Simulation summary

Task: estimate the HSE06 hybrid DFT result for orthorhombic Cs2AgCdCl5 (Cmc21).
Answer: calculated band gap 3.89 eV

Task: estimate the r2SCAN+rVV10 result for tetragonal NiMnSe2 (P-4m2).
Answer: calculated band gap 0.00 eV

Task: estimate the HSE06 hybrid DFT result for tetragonal ZnSiO3 (I-4m2).
Answer: calculated band gap 5.24 eV

Task: estimate the DD-RSH-CAM+SOC result for SnSi3O8 (Immm).
Answer: calculated band gap 7.66 eV

Task: estimate the revTPSS result for trigonal B3P2Sb (P3m1) (+1.5% biaxial strain in the (0001) plane).
Answer: calculated band gap 0.23 eV

Task: estimate the r2SCAN meta-GGA result for orthorhombic SmAuGa (Pnma) (remark: 4f levels left out).
Answer: calculated band gap 0.00 eV

Task: estimate the r2SCAN meta-GGA result for hexagonal PuAl3 (P63/mmc).
Answer: calculated band gap 0.00 eV

Task: estimate the HSE06 hybrid DFT result for rhombohedral ordered PbTe0.8S0.2 (R-3m).
Answer: calculated band gap 0.99 eV

Q: What does HSE06 hybrid DFT give for orthorhombic Hf4InN2 (Cmcm)?
A: The calculated band gap is 0.00 eV.

Q: What does DD-r2SCANH give for rhombohedral NaScPb2O6 (R3)?
A: The calculated band gap is 2.23 eV.

Task: estimate the HISS result for monoclinic C10H4Br4N2 (Cc) (at 4 GPa).
Answer: calculated band gap 4.20 eV

Q: What does HSE06 hybrid DFT give for Cs2InBiBr6 (Fm-3m) (-2% biaxial strain in the (001) plane)?
A: The calculated band gap is 1.00 eV.

Q: What does SCAN+rVV10 give for ScMg2 (Cmcm)?
A: The calculated band gap is 0.00 eV.

Task: estimate the HSE06 hybrid DFT result for monoclinic Si2GeC (C2/m).
Answer: calculated band gap 0.00 eV

Q: What does HSE06 hybrid DFT give for orthorhombic PtVO4 (Cmmm)?
A: The calculated band gap is 1.30 eV.

Q: What does M06-SX give for cubic Na3N (Pm-3m)?
A: The calculated band gap is 0.00 eV.

Task: estimate the HSE06 hybrid DFT result for trigonal Sr2EuSe3 (P-3m1).
Answer: calculated band gap 1.47 eV

Q: What does evGW0@r2SCAN give for rhombohedral MgCN2 (R-3m)?
A: The calculated band gap is 6.69 eV.

Q: What does r2SCAN+rVV10 give for orthorhombic BaScTe3 (Pnma)?
A: The calculated band gap is 0.00 eV.

Task: estimate the HSE06 hybrid DFT result for triclinic ordered CuW0.75Mo0.25O4 (P1).
Answer: calculated band gap 3.40 eV

Task: estimate the r2SCAN+rVV10 result for AgMn2AlTe4 (C2).
Answer: calculated band gap 1.10 eV

Task: estimate the HSE06 hybrid DFT result for monoclinic C10H10Cl2CuN2 (P21/c).
Answer: calculated band gap 3.43 eV

Experiment gives AlHfPd2 (L2_1, Fm-3m) a band gap of 0 eV (a metal, no gap).
Task: estimate the HSE06 hybrid DFT result for tetragonal AlHfPd2 (P4/mmm).
Answer: calculated band gap 0.00 eV

Q: What does HSE06 hybrid DFT give for cubic CuNi4Se8 (F-43m)?
A: The calculated band gap is 0.00 eV.

Q: What does GW (G0W0 from HSE06) give for hexagonal PrZn3P3 (P63/mmc) (remark: 4f levels left out)?
A: The calculated band gap is 0.71 eV.

Task: estimate the vdW-DF2 result for orthorhombic HfNb2IrO8(010) (Cmmm) (10.2 Å film) (remark: doubtful: the run may have ended in a false, metastable or unconverged electronic or spin state).
Answer: calculated band gap 0.00 eV

In experiments on GeSe0.75S0.25 (alloy, Pnma), the band gap is 1.27 eV (nanostructure, diffuse reflectance).
Q: What does HSE06 hybrid DFT give for triclinic ordered GeSe0.75S0.25 (P-1)?
A: The calculated band gap is 1.45 eV.

Q: What does HSE06 hybrid DFT give for tetragonal OsB4 (I41/acd)?
A: The calculated band gap is 2.38 eV.

Task: estimate the TPSSh result for La2ScAlO6 (R-3).
Answer: calculated band gap 5.48 eV

Task: estimate the optB88-vdW result for tetragonal MoRh6Ga (P4/mmm).
Answer: calculated band gap 0.00 eV

Q: What does DD-RSH-CAM give for rhombohedral ordered AlP0.75As0.25 (R3m) (at 8 GPa)?
A: The calculated band gap is 2.00 eV.

Task: estimate the r2SCAN+U result for HgNiMn2O6 (Cmcm).
Answer: calculated band gap 1.52 eV